Computed values

TiC (titanium carbide) (space group #187) by DFT-PBEsol -> formation energy -0.22 eV/atom [lab value: TiC (NaCl type, Fm-3m): formation enthalpy = -185 kJ/mol (298 K)]
1T-hafnium diselenide, -1% uniaxial strain along [0001] by HSE06+D3(BJ) -> calculated band gap 1.12 eV [lab value: unstrained HfSe2 (P-3m1): band gap = 1.1 eV]
B2 ScCd (space group Pm-3m), (111) surface, ending in Sc over Cd by DFT-r2SCAN -> work function 2.86 eV
Sr₂Cu(AsO₄)₂ (space group #12) by DFT-r2SCAN -> rms displacement at 298 K (As, a) 0.079 Å, rms displacement at 298 K (As, b) 0.087 Å, rms displacement at 298 K (As, c) 0.091 Å, rms displacement at 298 K (O, a) 0.101 Å, rms displacement at 298 K (O, b) 0.126 Å, rms displacement at 298 K (O, c) 0.125 Å
ZnZr₆Cl₁₂ (space group #148) by DFT-HSE06 -> calculated least direct gap 1.20 eV
Fe₄P₅O₁₃ (space group #2) by DFT-r2SCAN (remark: not the ground state) -> largest spin moment on one atom 4.000 μB
ZnGa₂S₄ (zinc thiogallate) (space group #111) by DFT-r2SCAN -> vibrational free energy (50 K) 42 meV/atom, vibrational free energy (100 K) 39 meV/atom, vibrational free energy (200 K) 24 meV/atom, vibrational free energy (298 K) 0.0 meV/atom, vibrational free energy (600 K) -115 meV/atom, vibrational free energy (1000 K) -327 meV/atom
CaNi₇O₁₂ (space group #204) by r2SCAN+U -> magnetic moment 0.30 μB/atom
ScAl5 (space group Cmmm) by DFT-r2SCAN -> formation energy -0.26 eV/atom
GaVO₄ (gallium vanadate) (space group #13), on the lattice of GaTaO4 by PBEsol+DMFT -> largest lasting moment of a d shell in the paramagnet 0.051 μB, largest instantaneous moment of a d shell 1.453 μB
Ca₅Ag₂Ga(1 1 0) (space group #140), terminated by a half-occupied layer of Ca₄Ag₂, with Ag beneath by DFT-r2SCAN -> outer atoms move out from slab middle (Ca) -0.32 Å, outer atoms move out from slab middle (Ag) -0.26 Å
Sr₆As₃N (space group #14) by r2SCAN+rVV10 -> gap slope with pressure 36.6 meV/GPa, calculated gap slope with log volume -1.55 eV, calculated least direct gap slope with log volume -2.04 eV, hydrostatic bulk modulus 42.3 GPa
largely disordered CuNb/HfO₂, with 2 O/nm² at the interface by r2SCAN with HSE06 band edges (remark: a learned potential made the glass; doubtful) -> hole barrier 3.995 eV
Sc₂Co₃Ga (space group #166) by optPBE-vdW -> lowest optical phonon at the zone centre (negative if imaginary) 86.76 cm⁻¹
brownmillerite-type dicalcium aluminate by DFT-HSE06 -> formation energy -3.13 eV/atom [lab value: Ca2Al2O5 (phase not stated): formation enthalpy = -704 kcal/mol (298 K)]
Ca₅Al₂As₆ (space group #55) by DFT-r2SCAN -> electron effective mass 0.42 m_e
BaCoSi₂ (space group #63) by DFT-r2SCAN -> density 5.01 g/cm³, energy above competing phases 295 meV/atom, cohesive energy 4.24 eV/atom, states at Fermi level 0.45 per eV per atom
UMnAsN (space group #129) by DFT-r2SCAN -> mean Bader charge (U) 2.14 e, mean Bader charge (Mn) 0.69 e, mean Bader charge (As) -1.31 e, mean Bader charge (N) -1.52 e
VSF (space group P-1) by r2SCAN+rVV10 -> volume 14.9 Å³/atom
C-type Pr₂O₃(110) deposited on BaMgF₄(010) by r2SCAN+rVV10 -> work of separation 1.38 J/m², shortest distance across 2.40 Å, interface dipole -1.39 eV
MnRhCoSi (space group #216) by MACE-MPA-0 (machine-learned potential) -> volume 12.4 Å³/atom
YTiAu₄ (space group #123) by DFT-r2SCAN -> field gradient Vzz (Y) -0.41 ×10²¹ V/m², field gradient's asymmetry (Y) 0.00, field gradient Vzz (Ti) 0.50 ×10²¹ V/m², field gradient's asymmetry (Ti) 0.00, quadrupole coupling size (Ti) 3.00 MHz, highest NQR line (Ti) 0.643 MHz
La2NiSn3 (space group Cm) by DFT-r2SCAN -> calculated band gap 0.00 eV
SrPd₂Ge₂ (space group #139) by DFT-r2SCAN -> interband ε2 (0.5 eV) 51, interband ε2 (0.75 eV) 23, interband ε2 (1 eV) 15, interband ε2 (1.25 eV) 12, interband ε2 (1.5 eV) 10, interband ε2 (2 eV) 10